First-principles data

crystal	symmetry	case	observed	theory	remark	result
LaCoC2	Cc	-	-	r2SCAN + SOC	The undoped crystal's own electrons and holes change the coefficient by 10 μV/K or more up to 10²⁰ per cm³ at 300 K, up to 10²¹ at 600 K and up to 10²¹ at 900 K, and the second set's often at heavier doping and lower temperature too. Those values, of which some even have their sign reversed, hang on the gap, and on giving electrons and holes the same relaxation time. r2SCAN usually makes a gap too narrow. HSE06 gives these bands a gap of 0.31 eV	number density of carriers of each sign without doping at 300 K 7.1e+19 cm^-3; number density of carriers of each sign without doping at 600 K 2.4e+20 cm^-3; number density of carriers of each sign without doping at 900 K 4.9e+20 cm^-3
lutetium(10-10)/molybdenum trioxide (100)	-	-	-	r2SCAN+rVV10	-	shortest distance across the interface 2.06 Å; interface dipole Δ -2.91 eV
barium tetrafluorobromate	I-4	-	-	r2SCAN meta-GGA	-	optical permittivity ε_opt 2.53; ε_ionic 6.43; optical index n 1.59; birefringence Δn 0.106; below-bandgap Fresnel reflectance 0.052; electronic polarizability volume 15.1 Å³ per formula unit
NaMn3Br8	C2/m	-	-	r2SCAN+U+rVV10	-	magnetization 0.50 T; spin polarisation P(E_F) 100 %
dibarium nitride	P-6m2	-	Ba2N (R-3m): volume = 35.03 Å³/atom (293 K, diffraction)	rev-vdW-DF2	-	atomic volume 33.7 Å³ per atom
amorphous Ge37Te56Se7	-	-	-	r2SCAN+rVV10	a learned potential made the glass; this method failed its lab check; its conductivities tend to be low	Allen-Feldman thermal conductivity at 300 K 0.138 W/(m·K); thermal diffusivity D at T = 300 K 0.112 mm²/s
Cu3Fe(PO4)4	Pm	-	-	r2SCAN+U	-	atomic volume 12.4 Å³ per atom
CaMg2S3	P-3m1	at 600 K	-	r2SCAN meta-GGA	-	50% thermal conductivity accumulation frequency at 100 nm grain size 133 cm-1; 90% thermal conductivity accumulation frequency at 100 nm grain size 259 cm-1